Sc-Ag-Al compound ScAg₈Al₄ in I4/mmm | r²SCAN | plasma energy ħω_p: 4.50 eV | Fermi-surface rms average of vF: 6.14 ×10⁵ m/s | product of resistivity and mean free path: 15.8 ×10⁻¹⁶ Ω m² | minimum unscreened plasma frequency: 4.44 eV | ħω_p (max): 4.61 eV | best-axis ρλ: 14.9 ×10⁻¹⁶ Ω m²
Al₄CoB₂O₁₀ in P2₁/c | r2SCAN+U | Co-projected mean phonon frequency: 241 1/cm | Al-projected mean phonon frequency: 423 1/cm | B-projected mean phonon frequency: 837 1/cm | O-projected mean phonon frequency: 558 1/cm
Ag₂SeO₄ in Fddd | r²SCAN | electron Fröhlich parameter αe: 2.23 | stabilisation energy of the electron polaron: 63 meV | polaron mass for electrons: 0.55 m0 | mean energy of the longitudinal polar phonons: 27 meV
CrOF₃ in P4₁, calculated at 300 K | r2SCAN+U | lattice contribution to the thermal conductivity along a within one grain of size 100 nm: 1.3 W/m·K | grain-interior phonon thermal conductivity parallel to b at 100 nm grain size: 1.3 W/m·K | κL along c in a single 100 nm grain: 1.4 W/m·K
ZrAg2 in P6/mmm, (10-12) surface | r²SCAN | specific surface energy: 1.47 J m-2
monoclinic ZrO₂, complex of a substitutional N impurity at the O site and a substitutional La impurity at the Zr site (N_O–La_Zr) | HSE06 | metastable E(3+/2+) - E_VBM: 1.75 eV | metastable E_CBM - E(3+/2+): 3.45 eV | metastable E(2+/+) - E_VBM: 1.49 eV | metastable E_CBM - E(2+/+): 3.72 eV | metastable E(0/−) - E_VBM: 2.52 eV | metastable E_CBM - E(0/−): 2.68 eV
calcium uranium fluoride Ca₂UF₈ in I4/mmm | r2SCAN+U | E(VB) − E(VB−1) in the spin channel of the valence-band maximum: 0.00 eV
TlAlCl2F4 in C2/m | TASK | calculated Eg^dir: 2.708 eV
baghdadite (ZrCa₃Si₂O₉) | PBE | calculated minimum direct energy gap: 4.68 eV
potassium yttrium titanium oxide KYTi₂O₆ in C2/c | r²SCAN | conduction-band density-of-states effective mass: 9.3 m0 | NC (300 K): 7.2e+20 per cm³ | energy distance from the lowest conduction band to the next: 0.00 eV | hole mass: 3.0 m0 | DOS effective mass m*_DOS (holes): 2.7 m0 | hole effective density of states (Nv) at room temperature: 1.1e+20 per cm³
Al₂CaSiN₄ in Pmn2₁ | r²SCAN | shortest Si–N distance: 1.73 Å | shortest Al–N distance: 1.87 Å | shortest Ca–N distance: 2.27 Å
a-Ge–Si–Sb–S (50 at.% Ge, 7 at.% Si, 13 at.% Sb and 30 at.% S) | r2SCAN+rVV10 (remark: a learned potential made the glass) | density: 4.29 g/cm3
potassium strontium tungsten oxide K₃Sr₂WO₆ in P1̄ | r2SCAN+U | electron effective mass me* at 4° to [011̄]: 0.81 m0 | electron effective mass at 4° from the normal to the bc plane: 1.6 m0 | me* along [011]: 2.2 m0
barium rhodium silicide BaRh₂Si₉ in C2/c, substitutional In impurity at the Si site (In_Si), at (0.0, 0.34, 0.52), Wyckoff 8f, defect E_form minimized over allowed chemical potentials | r2SCAN with HSE06 band edges | E_form at the VBM (q = 0): 1.70 eV | E_form at the VBM (q = -1): 1.70 eV
La-Cu-Zn compound La₃Cu₃Zn₈ in Immm | r²SCAN | modulus of rigidity (G): 25.0 GPa | Young's modulus (Y): 67.5 GPa | ν: 0.35 | density: 7.23 g/cm3 | bulk modulus (K): 74.4 GPa | A^U: 0.90
YNi2GeAs in I4mm | HSE06 | lowest optical phonon frequency at Γ (imaginary shown as negative): 88.24 1/cm
alpha-Ga₄GeO₈ | r²SCAN | average volume per atom: 10.8 Å^3/atom [expt.: volume = 10.84 Å³/atom (diffraction)]
calcium niobium nitride Ca₂NbN₃ in C2/c | HSEsol | lowest optical phonon frequency at Γ (imaginary shown as negative): 72.51 1/cm
Na4Ag2Br3Cl3 in Amm2 | r²SCAN | harmonic mean of the directional hole effective masses: 0.745 m0 | max. Γ phonon freq. (computed cell): 192.0 1/cm | ΔE_mix vs. I4/mmm Na₂AgCl₃ and I4/mmm Na₂AgBr₃: 7.451 meV per atom
Sc5Pd2Bi in I4/mcm | r²SCAN | formation energy: -0.69 eV per atom
tungsten molybdenum nitride W₂MoN₃ in P1 | PBEsol | DOS within ~0.4 eV of EF: 0.530 states/eV per atom
Ba-Au-Sn compound Ba₂Au₅Sn₃ in Ibam | r²SCAN | plasma energy ħω_p: 3.05 eV | Fermi-surface rms average of vF: 4.60 ×10⁵ m/s | product of resistivity and mean free path: 26.4 ×10⁻¹⁶ Ω m² | minimum unscreened plasma frequency: 2.55 eV | ħω_p (max): 3.38 eV | best-axis ρλ: 20.4 ×10⁻¹⁶ Ω m²
Bi₂Zn₃S₂Cl₈ in C2/m | r2SCAN+D3(BJ) | calculated Eg^dir: 3.193 eV
Ba2Au5Al5 in Amm2 | r²SCAN | imaginary part of the interband dielectric function at 3 eV: 13 | imaginary part of the interband dielectric function at 5 eV: 5.4